crystal	symmetry	case	method	remark	result	measured
ScMg$_2$Pd$_2$Zn$_2$	C2/m, No. 12	-	DFT (r2SCAN)	-	energy above the convex hull 70 meV atom⁻¹; cohesive energy 3.17 eV atom⁻¹; DOS at the Fermi level 0.39 per eV per atom; bare Sommerfeld coefficient 6.51 mJ/(mol K²); density ρ 6.23 g/cc	-
amorphous Ta46Ti44Ni10	-	-	DFT (r2SCAN)	a learned potential made the glass; some cells are partly ordered	DOS at the Fermi level 1 per eV per atom; bare Sommerfeld coefficient 2.9 ×10⁻⁴ k_B/K per atom	-
NiIr$_3$Zn$_4$	I4/mmm, No. 139	-	DFT (r2SCAN)	-	energy above the convex hull 38 meV atom⁻¹; cohesive energy 4.20 eV atom⁻¹; DOS at the Fermi level 0.47 per eV per atom; bare Sommerfeld coefficient 8.88 mJ/(mol K²); density ρ 14.18 g/cc; formation energy per atom including spin-orbit coupling -0.197 eV atom⁻¹	-
Rb$_2$CuCl$_3$	Pnma, No. 62	-	r2SCAN+rVV10	-	vibrational entropy S$_{vib}$ at T = 50 K 43.8 J/(mol K); vibrational entropy S$_{vib}$ at T = 100 K 109.8 J/(mol K); vibrational entropy S$_{vib}$ at T = 200 K 199.8 J/(mol K); vibrational entropy S$_{vib}$ at T = 298 K 256.8 J/(mol K); vibrational entropy S$_{vib}$ at T = 600 K 359.4 J/(mol K); vibrational entropy S$_{vib}$ at T = 1000 K 435.6 J/(mol K)	-
AuCoP	F-43m	-	PBEsol+DMFT	-	electronic specific heat coefficient 27.828 mJ/(mol K²)	-
K$_4$MnMo$_4$O$_{15}$	P$\bar{3}$, No. 147	-	r2SCAN+U	-	constant-volume heat capacity (Cv, 50 K) 120 J/(mol K); constant-volume heat capacity (Cv, 100 K) 257 J/(mol K); constant-volume heat capacity (Cv, 200 K) 396 J/(mol K); constant-volume heat capacity (Cv, 298 K) 463 J/(mol K); constant-volume heat capacity (Cv, 600 K) 550 J/(mol K); constant-volume heat capacity (Cv, 1000 K) 578 J/(mol K)	-
Ti$_3$Co$_2$Ir$_3$	P$\bar{6}$2m, No. 189	-	PBEsol+DMFT	-	electronic specific heat coefficient 18.496 mJ/(mol K²)	-
Ca5Sn4	Pnma	-	DFT (r2SCAN)	-	energy above the convex hull 29 meV atom⁻¹; cohesive energy 3.33 eV atom⁻¹; DOS at the Fermi level 0.81 per eV per atom; bare Sommerfeld coefficient 17.19 mJ/(mol K²); density ρ 4.02 g/cc; formation energy per atom including spin-orbit coupling -0.730 eV atom⁻¹	-
Ni$_3$Mo$_2$O$_8$(TeO$_3$)	C2/m, No. 12	-	r2SCAN+U	-	constant-volume heat capacity (Cv, 50 K) 42 J/(mol K); constant-volume heat capacity (Cv, 100 K) 131 J/(mol K); constant-volume heat capacity (Cv, 200 K) 255 J/(mol K); constant-volume heat capacity (Cv, 298 K) 318 J/(mol K); constant-volume heat capacity (Cv, 600 K) 388 J/(mol K); constant-volume heat capacity (Cv, 1000 K) 410 J/(mol K)	-
Fe$_3$Ni$_3$C$_2$	P321, No. 150	periodic 1/1 multilayer	PBEsol+DMFT	-	electronic specific heat coefficient 57.296 mJ/(mol K²)	-
Ca$_6$Pt$_2$In	Immm, No. 71	-	DFT (r2SCAN)	-	energy above the convex hull 45 meV atom⁻¹; cohesive energy 3.59 eV atom⁻¹; DOS at the Fermi level 0.59 per eV per atom; bare Sommerfeld coefficient 12.60 mJ/(mol K²); density ρ 4.76 g/cc; formation energy per atom including spin-orbit coupling -0.653 eV atom⁻¹	-
HfFe$_4$Zn	F$\bar{4}$3m, No. 216	-	DFT (r2SCAN)	-	energy above the convex hull 86 meV atom⁻¹; cohesive energy 4.47 eV atom⁻¹; DOS at the Fermi level 1.26 per eV per atom; bare Sommerfeld coefficient 17.82 mJ/(mol K²); density ρ 9.52 g/cc; formation energy per atom including spin-orbit coupling -0.060 eV atom⁻¹	-
Sr$_2$CaSi$_6$	P6/mmm, No. 191	-	DFT (r2SCAN)	-	energy above the convex hull 84 meV atom⁻¹; cohesive energy 4.08 eV atom⁻¹; DOS at the Fermi level 0.55 per eV per atom; bare Sommerfeld coefficient 11.61 mJ/(mol K²); density ρ 3.23 g/cc	-
Mn$_3$PdO$_8$	R$\bar{3}$m, No. 166	-	r2SCAN+U+rVV10	-	vibrational entropy S$_{vib}$ at T = 100 K 31 J/(mol K); vibrational entropy S$_{vib}$ at T = 200 K 96 J/(mol K); vibrational entropy S$_{vib}$ at T = 298 K 166 J/(mol K); vibrational entropy S$_{vib}$ at T = 600 K 336 J/(mol K); vibrational entropy S$_{vib}$ at T = 1000 K 479 J/(mol K)	-
Rh$_5$PtIn$_6$	Cmmm, No. 65	-	DFT (r2SCAN)	-	energy above the convex hull 21 meV atom⁻¹; cohesive energy 4.45 eV atom⁻¹; DOS at the Fermi level 0.29 per eV per atom; bare Sommerfeld coefficient 8.2 mJ/(mol K²); density ρ 11.63 g/cc; formation energy per atom including spin-orbit coupling -0.506 eV atom⁻¹	-
hcp aluminium	-	-	r2SCAN with the coupling to phonons	-	Sommerfeld coefficient γ (r2SCAN, SOC-corrected where applicable) 1.31 mJ/(mol K²)	Al (Fm-3m): Sommerfeld coefficient = 1.35 mJ/(mol K²) (from the low-temperature heat capacity)
ScCoGa	C2/m	-	DFT (r2SCAN)	-	energy above the convex hull 58 meV atom⁻¹; cohesive energy 4.32 eV atom⁻¹; DOS at the Fermi level 0.46 per eV per atom; bare Sommerfeld coefficient 3.21 mJ/(mol K²); density ρ 6.06 g/cc	-
Ta$_5$B$_3$C$_2$	Cmcm, No. 63	-	a learned potential, harmonic, at constant volume, on a structure that the potential relaxed and DFT didn't	-	MLIP harmonic C$_V$(298 K) 184 J/(mol K)	-
Cs$_2$UNpS$_4$	P2/m, No. 10	-	r2SCAN+rVV10	-	energy above the convex hull 0.0 meV atom⁻¹; cohesive energy 4.95 eV atom⁻¹; DOS at the Fermi level 0.17 per eV per atom; bare Sommerfeld coefficient 3.12 mJ/(mol K²); density ρ 6.00 g/cc; formation energy per atom including spin-orbit coupling -1.814 eV atom⁻¹	-
Cu$_2$O$_2$F	I4/mmm, No. 139	-	DFT (r2SCAN)	-	energy above the convex hull 162 meV atom⁻¹; cohesive energy 3.73 eV atom⁻¹; DOS at the Fermi level 0.34 per eV per atom; bare Sommerfeld coefficient 4.00 mJ/(mol K²); density ρ 4.36 g/cc	-
GaAl$_2$PSb$_2$	P3m1, No. 156	-	PET-OMAD-S (machine-learned potential)	-	entropy S at T = 298.15 K 190.68 J/(mol K)	-
Mg$_2$SbN	P6$_3$/mmc, No. 194	-	DFT (r2SCAN)	-	energy above the convex hull 33 meV atom⁻¹; cohesive energy 3.35 eV atom⁻¹; DOS at the Fermi level 0.10 per eV per atom; bare Sommerfeld coefficient 0.92 mJ/(mol K²); density ρ 4.59 g/cc; formation energy per atom including spin-orbit coupling -0.666 eV atom⁻¹	-
Au$_3$SnP$_7$	P2$_1$/m, No. 11	-	DFT (r2SCAN)	-	vibrational entropy S$_{vib}$ at T = 50 K 47 J/(mol K); vibrational entropy S$_{vib}$ at T = 100 K 120 J/(mol K); vibrational entropy S$_{vib}$ at T = 200 K 241 J/(mol K); vibrational entropy S$_{vib}$ at T = 298 K 331 J/(mol K); vibrational entropy S$_{vib}$ at T = 600 K 509 J/(mol K); vibrational entropy S$_{vib}$ at T = 1000 K 647 J/(mol K)	-
Ni$_4$Al	-	(001) thin film, thickness ~7 Å, Ga replacing the outermost Al atoms	PBEsol+DMFT	-	electronic specific heat coefficient 37.590 mJ/(mol K²)	-